Within LDA, Mg2STe in P3m1 is found to have a calculated minimum vertical band gap of 1.423 eV.

Within B1WC, Sr2CdI6 in P-31m (at 4.5 GPa) is found to have a calculated minimum vertical band gap of 2.963 eV.

Within r²SCAN, GaAl3N4 in R3m (biaxial ε_∥ = -1%, (0001) plane) is found to have a calculated minimum vertical band gap of 3.739 eV. Experiment gives Al0.75Ga0.25N (alloy, wurtzite, P63mc) a band gap of 5.25 eV (film, 300 K, deep-UV photoluminescence).

Within GGA-PBEsol, LaAuS2 in Pnnm is found to have a calculated minimum vertical band gap of 1.438 eV.

Within LC-ωPBE, AgCNS in C2/c is found to have a calculated minimum vertical band gap of 8.885 eV.

Within HSE06, Pb4S2SeTe in P4mm (+1.5% [100] uniaxial strain) is found to have a calculated minimum vertical band gap of 0.881 eV, an E_strained − E_unstrained of 1.142 meV/atom and a stress along the uniaxial loading direction (positive for tension) of 0.825 GPa.

ScBi3Al2O9 in C2/m was studied in HISS, where its calculated minimum vertical band gap equals 3.261 eV.

rock-salt NaF in Fm-3m ((111) plane strained biaxially by +3%, remaining dimensions unchanged) was studied in HSE06, where its calculated minimum vertical band gap equals 8.234 eV. Experiment gives unstrained NaF (Fm-3m) a band gap of 11.5 eV (approximate value).

Within GGA-PBEsol, Mg2Cd3Hg3Se2Te6 in P1 (remark: doubtful: the gap is so narrow that the bands may be crossed or inverted) is found to have a calculated minimum vertical band gap of 0.133 eV.

Within HSE06, Pb3SnSeTe3 in P4/mmm ((001) plane strained biaxially by +3%, remaining dimensions unchanged) is found to have a calculated minimum vertical band gap of 0.376 eV.

Within rVV10, C3Cl3N3 in C2/c (at 8 GPa) is found to have a calculated minimum vertical band gap of 3.264 eV.

Within GW (G0W0@r²SCAN), Sr3Ga3Ge2SbO14 in P321 is found to have a calculated minimum vertical band gap of 5.712 eV.

WOBr4 in I4 ((001) plane strained biaxially by -2.25%, remaining dimensions unchanged) was studied in HSE06, where its calculated minimum vertical band gap equals 1.700 eV.

Within HSE06, MgZnBiSbN4 in Pc (biaxial ε_∥ = +2%, (001) plane) is found to have a calculated minimum vertical band gap of 2.322 eV and a median photon energy hν for optical transitions of 5.459 eV.

BN in F-43m was studied in HSE06, where its calculated minimum vertical band gap equals 10.53 eV. In experiments on BN (hexagonal (layered), P63/mmc), the smallest direct gap is 6.42 eV (film, 300 K, photocurrent excitation spectroscopy).